{"compound": "Nb4Ru4Ir5", "space_group": "I4/m", "method": "DFT-r2SCAN", "energy of formation [eV/atom]": -0.4}
{"compound": "Sr2CuGa", "space_group": "R3m", "system": "(11-20) surface, 6.5 Å film", "method": "DFT-r2SCAN", "surface energy [J/m2]": 0.7}
{"compound": "CsCl-type PrCd(100) on top of β-In₂S₃(001)", "method": "r2SCAN+rVV10", "shortest distance across [Å]": 2.87, "interface dipole [eV]": -1.54}
{"compound": "alpha-AgGaO2", "space_group": "R-3m", "system": "interstitial Ga, in equilibrium with the phases into which the crystal would decompose", "method": "r2SCAN with HSE06 band edges", "remark": "further charges may be stable", "formation energy with Fermi level in mid gap [eV]": 5.19}
{"compound": "double perovskite Ca₂InOsO₆", "method": "DFT-r2SCAN", "rms displacement along one axis at 0 K (Ca) [Å]": 0.048, "rms displacement along one axis at 0 K (In) [Å]": 0.032, "rms displacement along one axis at 0 K (Os) [Å]": 0.025, "rms displacement along one axis at 0 K (O) [Å]": 0.057}
{"compound": "Ca3Al2P4", "space_group": "C2/c", "system": "Al on Ca's site, site 4e at 0 0.1 0.25", "method": "r2SCAN with HSE06 band edges", "transition level above valence band (+1/0) [eV]": 1.28, "transition level below conduction band (+1/0) [eV]": 0.65, "transition level above valence band (0/-1) [eV]": 1.61, "transition level below conduction band (0/-1) [eV]": 0.32}
{"compound": "wolframite-type MgMoO₄", "space_group": "P2/c, No. 13", "system": "neutral missing Mo atom, Mo-rich", "method": "DFT-r2SCAN", "unrelaxed formation energy [eV]": 18.55}
{"compound": "Sr₂CoPO₆", "space_group": "Fm3̄m, No. 225", "method": "DFT-r2SCAN", "energy of formation [eV/atom]": -2.4}
{"compound": "AuCoP", "space_group": "P4/nmm", "method": "DFT (LDA)", "energy of formation [eV/atom]": -0.2}
{"compound": "rhombohedral BaTiO3", "space_group": "R3m", "method": "DFT-r2SCAN", "volume [Å³/atom]": 13, "measured": "volume 12.83 Å³/atom (diffraction)"}
{"compound": "Ag₂AlBS₄", "space_group": "I4̄, No. 82", "system": "missing B atom", "method": "r2SCAN with HSE06 band edges", "remark": "further charges may be stable", "transition level above valence band (-2/-3) [eV]": 1.78, "transition level below conduction band (-2/-3) [eV]": 1.45}
{"compound": "Ba2Fe2OSe2F2", "space_group": "I4/mmm", "method": "DFT-r2SCAN", "net moment [μB/atom]": 0.0}
{"compound": "ScTaC", "space_group": "Pmmn, No. 59", "method": "DFT-r2SCAN", "unscreened plasma energy of free electrons [eV]": 3.47, "least unscreened plasma energy over polarisations [eV]": 1.73, "lowest plasmon [eV]": 18.25, "plasmonic quality −ε1/ε2 at 633 nm": 0.14, "sunlight absorbed by an opaque piece [%]": 47, "daylight through a 10 nm film [%]": 36}
{"compound": "wurtzite-stannite Ag₂HgSnSe₄", "system": "+3% uniaxial strain along [010], other dimensions held", "method": "DFT-r2SCAN", "mean distance to the nearest neighbour [Å]": 2.611, "shortest distance from Ag to its first shell of neighbours [Å]": 2.663, "longest distance from Ag to its first shell of neighbours [Å]": 2.716}
{"compound": "Mg₄GeSi", "space_group": "P4/mmm, No. 123", "system": "at 600 K", "method": "DFT-r2SCAN", "frequency below which heat is carried (50%) [cm-1]": 90, "frequency below which heat is carried (90%) [cm-1]": 219}
{"compound": "Au₈Ge (1 1 0)", "space_group": "I4/mmm, No. 139", "system": "12.3 Å film", "method": "DFT-PBEsol", "density of states within about 0.2 eV of the Fermi level [states/eV per atom]": 0.317}
{"compound": "Ba₂MnGaS₅", "space_group": "Cmc2₁, No. 36", "method": "r2SCAN+rVV10", "mean Bader charge (Ba) [e]": 1.48, "mean Bader charge (Mn) [e]": 1.35, "mean Bader charge (Ga) [e]": 1.29, "mean Bader charge (S) [e]": -1.12}
{"compound": "Ta₂Nb₂Ru", "space_group": "I4/mmm, No. 139", "method": "DFT-r2SCAN", "volume [Å³/atom]": 17}
{"compound": "CaIn₂F₈", "space_group": "C2/m, No. 12", "method": "r2SCAN shifted to the HSE06 gap", "refractive index at 589 nm (at 25° from c)": 1.47, "refractive index at 589 nm (at 14° from a)": 1.50, "refractive index at 589 nm (along b)": 1.51}
{"compound": "Eu(BH₄)₂", "space_group": "Fdd2, No. 43", "method": "r2SCAN shifted to the HSE06 gap", "refractive index at 589 nm (along a)": 1.70, "refractive index at 589 nm (along b)": 1.72, "refractive index at 589 nm (along c)": 1.74}
{"compound": "Ti₆O₂N", "space_group": "P3̄1m, No. 162", "method": "DFT-r2SCAN", "states at the Fermi level [per eV per atom]": 0.67}
{"compound": "Ca₃Mg₂Al", "space_group": "P4/mmm, No. 123", "method": "DFT-r2SCAN", "resistivity times mean free path along worst axis [×10⁻¹⁶ Ω m²]": 16.8}
{"compound": "half-Heusler TaCoSn", "space_group": "F4̄3m, No. 216", "system": "holes in the valence band", "method": "r2SCAN + SOC", "remark": "The undoped crystal's own electrons and holes change the coefficient by 10 μV/K or more up to 10¹⁸ per cm³ at 900 K, and the second set's often at heavier doping and lower temperature too. Those values hang on the gap, and on giving electrons and holes the same relaxation time. HSE06 gives these bands a gap of 1.44 eV", "Seebeck coefficient at 900 K (doping 1e+18 per cm³) [μV/K]": 544, "Seebeck coefficient at 900 K (doping 1e+19 per cm³) [μV/K]": 675, "Seebeck coefficient at 900 K (doping 1e+20 per cm³) [μV/K]": 483, "Seebeck coefficient at 900 K (doping 1e+21 per cm³) [μV/K]": 288}
{"compound": "stannite-type Cu₂ZnSiS₄", "system": "H interstitial defect, in the growth that favours it most", "method": "r2SCAN with HSE06 band edges", "formation energy with Fermi level in mid gap [eV]": 2.07}
{"compound": "LaOS", "space_group": "Cmce, No. 64", "system": "substitutional N impurity at the O site, in the growth that favours it most", "method": "r2SCAN with HSE06 band edges", "remark": "further charges may be stable", "formation energy with Fermi level at valence band top (charge -1) [eV]": 3.96}
{"compound": "Nb₄Fe₂Ge", "space_group": "Cmmm, No. 65", "method": "DFT-PBEsol", "volume [Å³/atom]": 15}
{"compound": "Sr₃CaFe₄O₁₂ (1 0 0)", "space_group": "Amm2, No. 38", "system": "outermost layer SrCaO₂, subsurface O", "method": "DFT-r2SCAN", "work function [eV]": 3.1}
{"compound": "Ba₂Ca₂P₂O", "space_group": "I4/mmm, No. 139", "method": "HSE06 + SOC", "undoped conductivity over relaxation time (a, 600 K) [×10¹⁸ per Ω m s]": 0.00012, "undoped conductivity over relaxation time (a, 900 K) [×10¹⁸ per Ω m s]": 0.0077, "undoped conductivity over relaxation time (c, 600 K) [×10¹⁸ per Ω m s]": 2e-05, "undoped conductivity over relaxation time (c, 900 K) [×10¹⁸ per Ω m s]": 0.0012}
{"compound": "Ca₂Rh₄ZnSn₃", "space_group": "P4̄m2, No. 115", "method": "DFT-r2SCAN", "mean Bader basin volume (Ca) [Å³]": 14.4, "mean Bader basin volume (Rh) [Å³]": 23.6, "mean Bader basin volume (Zn) [Å³]": 15.7, "mean Bader basin volume (Sn) [Å³]": 22.0}
{"compound": "Ba₃Ir₄Sn₄", "space_group": "I4̄3m, No. 217", "method": "PBEsol + SOC", "root mean square Fermi speed [×10⁶ m/s]": 0.28, "coupling weighted logarithmic mean phonon energy [meV]": 11, "coupling weighted root mean square phonon energy [meV]": 13, "lambda times mean square phonon energy [meV²]": 71, "phonon energy below which half of lambda lies [meV]": 11, "highest phonon energy [meV]": 27}
{"compound": "Si–Ta–O glass (22.2 at.% Si, 9.5 at.% Ta and 68.3 at.% O)", "method": "DFT-r2SCAN", "remark": "a learned potential made the glass", "formation energy [eV/atom]": -2.921}
{"compound": "PdAu₄Ag₄", "space_group": "I4/mmm, No. 139", "method": "EAM (force field)", "volume [Å³/atom]": 17}